Computed values

Q: What does HSE give for Ga2GeSe in I-42d, #122?
A: The net moment is 0.00 μB per atom.

Q: What does r2SCANh give for CaFeO4 in I41/a?
A: The net moment is 0.00 μB per atom.

Q: What does PBEsol+SOC give for TbMnCoSi2 in I-4m2?
A: The net moment is 1.45 μB per atom.

Task: estimate the r²SCAN result for Ag4Ca3Si3 in Immm, #71.
Answer: net moment 0.00 μB per atom

Task: estimate the revTPSS result for pyrite-type RhSe2 in Pa-3, #205.
Answer: net moment 0.00 μB per atom

Q: What does r²SCAN give for TiLaS3 in Pnma, #62?
A: The net moment is 0.00 μB per atom.

Q: What does r²SCAN give for Ag2Ni7Ca3 in R-3m, #166?
A: The net moment is 0.16 μB per atom.

Task: estimate the SOGGA result for MnHgSeTe in P3m1, #156 (on the lattice of HgZnSeTe).
Answer: net moment 1.23 μB per atom

Q: What does r²SCAN give for Ni7Mo in P-6m2, #187?
A: The net moment is 0.00 μB per atom.

Q: What does vdW-DF-cx give for VAu2 in Immm (remark: not the ground state; doubtful: it relaxed to a cell whose proportions differ from the given one's by over 8%)?
A: The net moment is 0.62 μB per atom.

Q: What does r²SCAN give for Zn3BePt4 in P4/mmm, #123?
A: The net moment is 0.00 μB per atom.

Task: estimate the r²SCAN result for Na2CaAl2SiO12P2 in Cc, #9.
Answer: net moment 0.00 μB per atom

Q: What does r²SCAN give for ZrHfO in P31m, #157?
A: The net moment is 0.00 μB per atom.

Q: What does GGA-PBEsol give for Ir3Mn in I4/mmm, #139 (spins parallel)?
A: The net moment is 0.53 μB per atom.

Task: estimate the r2SCAN+rVV10 result for Co2LaAs2 in Fmmm, #69.
Answer: net moment 0.39 μB per atom
When Co2LaAs2 (I4/mmm) is measured, the saturation moment per atom is 0.2 μB (single crystal, 2 K, magnetization against field).

Task: estimate the r2SCAN+rVV10 result for SnCuO3 in P2_1, #4.
Answer: net moment 0.00 μB per atom

Q: What does r²SCAN give for La5AgIn4 in P4/mmm?
A: The net moment is 0.02 μB per atom.

Q: What does r²SCAN give for K2AgCuF6 in Fm-3m?
A: The net moment is 0.00 μB per atom.

Task: estimate the r²SCAN result for W2B in I4/m, #87.
Answer: net moment 0.00 μB per atom

Q: What does r2SCAN+rVV10 give for Zn23Cd8MgTe32 in P-42m, #111?
A: The net moment is 0.00 μB per atom.

Task: estimate the GGA-PBEsol result for CrAu2Ni in I-4m2 (-1.2% uniaxial strain along [110]).
Answer: net moment 0.00 μB per atom

Q: What does r²SCAN give for Eu3ReO9B in P6_3, #173?
A: The net moment is 1.36 μB per atom.

Task: estimate the r2SCAN+rVV10 result for the (110) surface of IrNi3 in P4/mmm (7.3 Å film).
Answer: net moment 0.83 μB per atom

Q: What does r2SCAN+U give for Ag3CuRh2O6 in C2/m?
A: The net moment is 0.17 μB per atom.

Q: What does r2SCAN+U give for Np3CeCs2O12 in R-3m, #166?
A: The net moment is 0.06 μB per atom.

Q: What does GGA-PBEsol give for Sr2MnReSi2 in P-4m2?
A: The net moment is 0.43 μB per atom.

Q: What does GGA-PBEsol give for orthorhombic MnCoSi in Pnma (+2% uniaxial strain along [010], other dimensions held)?
A: The net moment is 1.12 μB per atom.

Q: What does r2SCAN+U give for ZnCr2P2O8 in C2/c, #15?
A: The net moment is 0.00 μB per atom.

Q: What does r2SCAN+rVV10 give for Ga4Te3 in Pnnm, #58?
A: The net moment is 0.00 μB per atom.

Task: estimate the r²SCAN result for AlPdRh2Si2 in Pnma, #62.
Answer: net moment 0.00 μB per atom

Q: What does r²SCAN give for PtCuO4 in I4_1md, #109?
A: The net moment is 0.17 μB per atom.

Task: estimate the r²SCAN result for BiSn2Rh3 in P-62m, #189.
Answer: net moment 0.00 μB per atom